Calculated properties

spinel manganous ferrite in Fd-3m, at the r2SCAN+U geometry
functional: PBEsol with its own U and V
spin moment of Fe: 3.99 μB
experiment: ordered moment = 4.6 μB (spinel, powder, for Fe, 4.2 K, mean over octahedral B site, mostly Fe, some Mn, neutron diffraction)

fct iron platinum
functional: r²SCAN
spin moment of Fe: 3.30 μB
spin moment of Pt: 0.41 μB
experiment: ordered moment = 2.8 μB (for Fe, by neutron diffraction, on a bulk sample)

Fe4O5 in Cmcm
functional: optB88-vdW
spin moment of Fe: 3.39 μB
spin moment of O: 0.15 μB